Computed values

* Zn3(BO3)2 (C2/c): HSE06 computed band gap 4.79 eV
* YS2Cl2 (P-1): HSE06 computed band gap 2.37 eV
* Ba2MnSi2O7 (P42/mnm): HSE06 computed band gap 4.55 eV
* Pr2Ir2O7 (Fd-3m): HSE06 (remark: 4f levels left out) computed band gap 0.73 eV
* Ca2NI (P63/mmc): HSE06 computed band gap 3.42 eV
* Ca2MgSi3 (R-3m): HSE06 computed band gap 0.00 eV
* Y2ZnSnGe (Pmmn): HSE06 computed band gap 0.00 eV
* V4Au (I4/m), on the lattice of Ta4Au: LDA computed band gap 0.00 eV
* CsCNSe (Pnma), (100) facet, 12.1 Å film: HSEsol computed band gap 4.65 eV
* HfTiV2Se2Te6 (P1): HSE06+D3(BJ) computed band gap 0.00 eV
* MgGa2Se4 (I-4): HSE06 computed band gap 2.97 eV; vs experiment: band gap = 2.96 eV (defect chalcopyrite-like, tetragonal, powder, 300 K, UV-Vis-NIR diffuse reflectance)
* TiTaNiAu (P4mm), (110) facet, 4.5 Å film: PBEsol computed band gap 0.00 eV
* Li3DySb2 (P-3m1): HSE06 (remark: 4f levels left out) computed band gap 0.12 eV
* Sc3RuIr2Pb3 (P-62m): MS-PBEl computed band gap 0.00 eV
* Ag5GaCl8 (I-4): HSE06 computed band gap 3.03 eV
* Ta5Fe (P4/mmm): mBEEF computed band gap 0.00 eV
* CsRbNaP (P63mc): HSE06 computed band gap 0.82 eV
* cubic CoO (Fm-3m): revTPSS computed band gap 0.49 eV
* HfO2 (C2/m): r2SCAN computed band gap 5.07 eV; vs experiment: HfO2 (phase not stated): band gap = 5.9 eV
* RbAgZrS3 (P21/m): r²SCAN+rVV10 computed band gap 1.05 eV
* MgZn2S3 (Imm2): GW (G0W0 from r²SCAN) computed band gap 4.23 eV
* Rb3U2NpO9 (P-3m1): HSE06 computed band gap 3.12 eV
* Cs15NaPd8I16Cl32 (C2): HSEsol computed band gap 2.02 eV
* Ge2SeS (R3m): r²SCAN+rVV10 computed band gap 0.52 eV; vs experiment: Ge2SeS (alloy, Pnma): band gap = 1.28 eV (optical absorption)
* Li2Tl2PuSe4 (C2/m): HSE06 computed band gap 1.06 eV
* Y2In2GaN5 (R-3m), on the lattice of Sc2In2GaN5: LDA (VWN) computed band gap 1.48 eV
* Ni4Pt5 (C2/m): HSE06 computed band gap 0.00 eV
* Ca3NpO6 (R-3): HSE06 computed band gap 4.35 eV
* AlCl3 (C2/m): HSE06 computed band gap 6.94 eV
* La2Rh3Ge (R-3m), -4.5% biaxial strain in the (0001) plane, other dimensions held: HSE06 computed band gap 0.00 eV
* SrCu2 (P6/mmm): HSE06 computed band gap 0.00 eV
* FePt4Ni4 (I4/mmm), -2.4% uniaxial strain along [100], other dimensions held: PBEsol computed band gap 0.00 eV